DFT results

SeOF2 (P21/m), at 2 GPa by rVV10 -> cell volume per atom 14.2 Å³/atom; vs observed: SeOF2 (Pca21) at ambient pressure: volume = 16.44 Å³/atom (diffraction)
diamond-cubic Ge (Fd-3m), Al on Ge's site next to Ga on Ge's site by DFT-HSE06 -> defect magnetic moment μ in the q = -2 state 0 Bohr magnetons